crystal & space group & case & method & computed VBM–CBM gap [eV] & experiment \\
\hline
InGaB2As4 & Cm & at 5 GPa & r²SCAN & 0.45 & - \\
Chevrel-phase Mo₆CeSe₈ & - & - & HSE & 0.00 & - \\
tetragonal In₃Ti₂La & P4/mmm & on the lattice of LaSc2In3 & HSE & 0.00 & - \\
InAlPSb & P21/m & -2% biaxial strain in the (001) plane & HSE & 0.00 & - \\
orthorhombic CoTa₄ & Ibam & - & r²SCAN & 0.00 & - \\
monoclinic V₂ScO₆ & Cm & - & HSE & 1.99 & - \\
monoclinic In₂Ca₃Br₈ & C2/m & - & HSE & 4.23 & - \\
tetragonal BiLaSb₂ & P4/mmm & - & r2SCAN+rVV10 & 0.00 & - \\
KZn4(BO3)3 & P2/c & on the r2SCAN structure & evGW0 & 6.36 & - \\
tetragonal Al₄Zn₃La₂Mg & P4̄m2 & - & r2SCAN+SOC & 0.00 & - \\
orthorhombic palladium diselenide & - & - & HSE & 0.56 & band gap = 0.5 eV (layered pentagonal, optical transmission and reflection) \\
trigonal NbLiRbBr₆ & P3̄1c & - & HSE & 1.57 & - \\
orthorhombic CuLi₄NBr₂ & Immm & - & r²SCAN & 1.45 & - \\
hexagonal dinickel silicide (Ni₂Si) & P6̄2m & (101̄0) slab, 11.1 Å film & HSE03 & 0.00 & bulk Ni2Si (Pnma): band gap = 0 eV (metallic, no gap) \\
La5Si2O12 & C2/m & - & HSE & 0.00 & - \\
orthorhombic Au₂Ba₆S & Pnnm & - & HSE & 0.00 & - \\